Computed values

| Formula | Space group | Case | experiment | Functional | Remark | Result |
|---|---|---|---|---|---|---|
| Cr2Se3 | P-31c | (11-20) surface | - | DFT-r2SCAN | - | E$_{vac}$ − E$_{F}$ 5.6 eV |
| tetragonal AgYTe$_{2}$ | P$\bar{4}$2$_{1}$m | - | - | GW (G0W0@r2SCAN) | - | calculated E$_{gap}$ 1.7 eV |
| 4H-SiC | - | Mg–O defect pair (MgSi–OC) | - | DFT-HSE06 | at or just beyond a band edge in HSE06 | (+/2+) double donor level above the valence band -0.10 eV; (+/2+) double donor level below the conduction band 3.24 eV |
| EuO14P5 | #14 | - | - | r2SCAN shifted to the HSE06 gap | - | energy at which direct absorption first reaches 1 per micrometre 3.47 eV; calculated absorption onset relative to the band gap 0.03 eV; energy at which direct absorption first reaches 10 per micrometre 9.83 eV; α$_{direct}$ at λ = 589 nm 0.00 per μm; theoretical maximum power conversion efficiency of a 0.5 μm thick solar cell from direct absorption 1.3 % |
| orthorhombic Ni$_{2}$YCaSi$_{4}$ | Amm2 | - | - | DFT-r2SCAN | - | elastic modulus c$_{11}$ 225 GPa; elastic modulus c$_{12}$ 49.8 GPa; elastic modulus c$_{13}$ 99.3 GPa; elastic modulus c$_{22}$ 179 GPa; elastic modulus c$_{23}$ 76.4 GPa; elastic modulus c$_{33}$ 191 GPa |
| orthorhombic Au$_{2}$Cs$_{4}$Cl | Fdd2 | - | - | DFT-r2SCAN | - | n(Cs 5p) per atom summed over filled states 6.0; mean energy of the filled cesium 5p states measured from the Fermi level -10.78 eV; n(Au 5d) per atom summed over filled states 10; mean energy of the filled gold 5d states measured from the Fermi level -4.27 eV; n(Cl 3p) per atom summed over filled states 5.8; mean energy of the filled chlorine 3p states measured from the Fermi level -4.93 eV |
| KMnO8Sn3 | #8 | - | - | r2SCAN+U | - | Mn quadrupolar coupling constant C$_{Q}$ (absolute value) 60.2 MHz; highest zero-field quadrupole resonance frequency of the Mn nuclei 18.1 MHz |
| monoclinic VMnZn$_{3}$N$_{4}$ | C2 | - | - | DFT-r2SCAN | the magnetic order is undecided | site magnetic moment (max.) 3.55 Bohr magnetons; volume magnetization μ$_{0M}$ 0.00 T; abs(P(E$_{F}$)) 0.00 %; energetic preference for ferromagnetism over the lowest-lying alternative ordering -117 meV per magnetic atom |
| rhombohedral ZnNi$_{4}$Ti$_{3}$ | R$\bar{3}$m | - | - | DFT-r2SCAN | - | elastic modulus c$_{11}$ 264 GPa; elastic modulus c$_{12}$ 138 GPa; elastic modulus c$_{13}$ 118 GPa; elastic modulus c$_{33}$ 263 GPa; elastic modulus c$_{44}$ 40.1 GPa; elastic modulus c$_{14}$ -5.8 GPa |
| trigonal ordered ZnTe$_{0.8}$Se$_{0.2}$ | P3m1 | substitutional Sn on the Te site (SnTe) | - | r2SCAN+rVV10, against HSE06's band edges | - | position of the defect's donor level below E$_{CBM}$ 1.49 eV; acceptor transition level relative to the valence band maximum 0.85 eV; ionization energy of the deepest defect level, measured from the nearer band edge 0.66 eV |
| Ir (001)/Sc$_{2}$Si$_{2}$O$_{7}$ (111) | - | - | - | r2SCAN+rVV10 with HSE06 band edges | - | n-type barrier height 2.70 eV |
| tetragonal SnRh$_{2}$LaP | P4/nmm | - | - | DFT-r2SCAN | - | bare Drude plasma energy 3.72 eV; minimum principal-axis bare plasma energy ħω_p,min 3.27 eV; ħω of the lowest plasmon 15.34 eV; solar absorptance of an opaque sample 48 %; visible light transmittance of a 10 nm film 32 %; width of the photon-energy range with hyperbolic dispersion 0.00 eV |
| stannite CdCu$_{2}$GeSe$_{4}$ | - | - | - | DFT-r2SCAN | - | specific heat capacity at 300 K 0.306 J/g·K |
| tetragonal Ca$_{5}$As$_{3}$F | I4/mcm | - | - | HSE06+SOC | - | equilibrium electron-hole pair density of the undoped crystal at 900 K 6.9e+15 cm⁻³ |
| hexagonal Fe$_{2}$P | - | - | bulk modulus 165 GPa (powder) | revPBE+D3 | - | incompressibility 228 GPa |
| monoclinic ordered BeGeAs$_{1.5}$P$_{0.5}$ | C2 | substitutional O on the As site (OAs), 4c (0.25, 0.24, 0.22) | - | r2SCAN with HSE06 band edges | - | zero-phonon line (ZPL) for electron capture at q = 0 0.73 eV; structural relaxation energy after a defect of charge 0 captures an electron 0.42 eV; average phonon energy ⟨ħω⟩ for electron trapping at a defect of charge 0 28 meV; lower-bound estimate of the Huang–Rhys parameter S for electron trapping in charge state 0 15.2; classical ΔE$_{b}$ for nonradiative electron capture at charge 0 0.06 eV |
| monoclinic Rh$_{2}$NiNa$_{2}$S$_{6}$ | C2/m | - | - | DFT-r2SCAN | - | m$_{e}$* (DOS) 2.9 m₀; effective density of states at the conduction band edge at 300 K 1.3e+20 cm⁻³; energy distance from the lowest conduction band to the next 0.27 eV; hole effective mass m$_{h}$* 2.2 m₀; density-of-states mass m$_{d}$* for holes 5.3 m₀; hole effective density of states (Nv) at 300 K 3e+20 cm⁻³ |
| hexagonal WO$_{3}$ | P6/mmm | - | WO3 (P21/c): cohesive energy 2439.8 kJ/mol (atomisation enthalpy at 298 K), density 7.16 g/cm³; WO3 (α): formation enthalpy -842.9 kJ/mol (298 K) | DFT-r2SCAN | - | energy above the hull (EAH) 48 meV per atom; cohesive energy 6.39 eV atom⁻¹; mass per unit volume 6.45 g cm⁻³; DFT+SOC formation energy -2.251 eV atom⁻¹ |
| film of cubic VFeSb (110) on cubic SiGe (110) | - | - | - | r2SCAN+rVV10 with HSE06 band edges | - | valence band lineup (VFeSb measured from SiGe) -0.08 eV; conduction band lineup (VFeSb measured from SiGe) 0.36 eV |
| tetragonal CuBaTeF | P4/nmm | - | - | r2SCAN+SOC | The undoped crystal's own electrons and holes change the coefficient by 10 μV/K or more up to 10¹⁸ per cm³ at 900 K, and the second set's often at heavier doping and lower temperature too. Those values hang on the gap, and on giving electrons and holes the same relaxation time. r2SCAN usually makes a gap too narrow. HSE06 gives these bands a gap of 1.72 eV | σ/τ (undoped, 600 K) 0.00016 ×10¹⁸ per Ω m s; σ/τ (undoped, 900 K) 0.0088 ×10¹⁸ per Ω m s |
| orthorhombic NiLi$_{4}$N$_{2}$ | Immm | - | - | DFT-HSE06 | not the ground state | polycrystalline shear modulus in the Voigt-Reuss-Hill approximation 27.09 GPa; E$_{VRH}$ 69.43 GPa; maximum atom-resolved spin moment 1.355 Bohr magnetons; VRH Poisson's ratio 0.281; polycrystalline P-wave velocity 6.378 km/s; speed of sound (shear waves, polycrystal) 3.518 km/s |
| monoclinic Cr$_{7}$S$_{8}$ | C2/m | - | - | DFT-HSE06 | not the ground state | maximum atom-resolved spin moment 3.286 Bohr magnetons |
| monoclinic Y$_{5}$Ge$_{2}$O$_{12}$(100) slab | C2/m | YGe$_{2}$O$_{4}$-terminated, with 4 O beneath and, on the other side, terminated by 4 O, with 2 Y beneath | - | DFT-r2SCAN | - | avg. surface energy γ$_{s}$ 1.25 J/m2; isotropic part of the mean tensile surface stress 2.0 N/m |
| rhombohedral La$_{8}$P$_{3}$NSe$_{4}$ | R$\bar{3}$m | - | - | r2SCAN+rVV10 | - | La 5d contribution to N(E$_{F}$) in states per eV per La atom 0.55; La 4f contribution to N(E$_{F}$) in states per eV per La atom 0.081; P 3p contribution to N(E$_{F}$) in states per eV per P atom 0.056; N 2p contribution to N(E$_{F}$) in states per eV per N atom 0.036; Se 4p contribution to N(E$_{F}$) in states per eV per Se atom 0.058 |